r2SCAN+rVV10 gives rhombohedral Na4ScPa3Se8 in R-3m a V/N of 25 Å³/atom.
DFT-PBEsol gives alpha-Sr2VO4 (under biaxial strain of -1.5% in the (100) plane) a V/N of 13 Å³/atom. When unstrained Sr2VO4 (I4/mmm) is measured, the volume is 13.22 Å³/atom (diffraction).
DFT-r2SCAN gives rhombohedral MgCdO2 in R-3m a V/N of 11 Å³/atom.
DFT-r2SCAN gives monoclinic Ti4CuSi4 in C2/m a V/N of 14 Å³/atom.
r2SCAN+rVV10 gives AgSn5Te6 in C2/m a V/N of 30 Å³/atom.
DFT-PBEsol gives hexagonal ScZrN in P-6m2 a V/N of 15 Å³/atom.
DFT-r2SCAN gives cubic AlCr2Se4 in Fd-3m a V/N of 21 Å³/atom.
DFT-r2SCAN predicts that cubic WFeCo2 in Fm-3m has a V/N of 12 Å³/atom.
r2SCAN+rVV10 gives MoAu5P4 in P4/mmm a V/N of 17 Å³/atom.
DFT-r2SCAN gives tetragonal YPt7Ge2 in I4/mmm a V/N of 17 Å³/atom.
r2SCAN+U predicts that monoclinic AgFeW2O8 in P2/c has a V/N of 12 Å³/atom.
DFT-r2SCAN gives rhombohedral GdBiFe2O6 in R3 a V/N of 12 Å³/atom.
DFT-r2SCAN gives rhombohedral LaNi4 in R-3m a V/N of 15 Å³/atom.
DFT (LDA) predicts that orthorhombic Nb4Mo3Pt in Pmmm has a V/N of 16 Å³/atom.
DFT-HSE06 predicts that rhombohedral Sc6TaO12 in R-3 has a V/N of 11 Å³/atom.
DFT (LDA) predicts that monoclinic Sc3BiSeTe5 in Cm has a V/N of 28 Å³/atom.
r2SCAN+rVV10 gives Ge2TaSe4 in P-3m1 a V/N of 23 Å³/atom.
DFT-PBEsol predicts that monoclinic Ca2AgBiTe4 in P2/m has a V/N of 30 Å³/atom.
rev-vdW-DF2 predicts that trigonal ReSSe in P3m1 has a V/N of 19 Å³/atom.
DFT-r2SCAN gives Tl2Sb2O(PO4)2 in C2/c a V/N of 18 Å³/atom.
PBEsol0 predicts that rhombohedral Sr4SnTe5 in R-3m has a V/N of 35 Å³/atom.
DFT-HSE06 gives cubic Mn2CoIn in F-43m (remark: not the ground state) a V/N of 17 Å³/atom.
r2SCAN+SOC gives NiAs-type PtSn in P63/mmc a V/N of 20 Å³/atom. Experiment gives PtSn (P63/mmc) a volume of 19.78 Å³/atom (diffraction).
DFT-r2SCAN gives monoclinic CoIrP4 in P2_1 a V/N of 14 Å³/atom.
r2SCAN+rVV10 gives monoclinic C5H5ClN2 in P2_1/c a V/N of 10 Å³/atom. Experiment gives C5H5ClN2 (P21/c) a volume of 11.54 Å³/atom (298 K, diffraction).
DFT-r2SCAN gives orthorhombic Sc3Mn2Si3 in Cmcm a V/N of 17 Å³/atom.
rVV10 gives triclinic Ge4H6Cl10Si4 in P-1 a V/N of 22 Å³/atom.
DFT-PBEsol gives cubic Ca2NF in Fd-3m a V/N of 15 Å³/atom.
DFT-r2SCAN gives tetragonal ScPd7As2 in I4/mmm a V/N of 16 Å³/atom.
DFT-r2SCAN predicts that Sr3MgFe2O9 in P-3m1 (-4.5% biaxial strain in the (0001) plane) has a V/N of 11 Å³/atom.
DFT-r2SCAN predicts that triclinic Tl2B4O7 in P-1 has a V/N of 13 Å³/atom. Experimentally, it has a volume of 13.35 Å³/atom (diffraction).
revTPSS gives RuRh3Al4 in P4/mmm a V/N of 13 Å³/atom.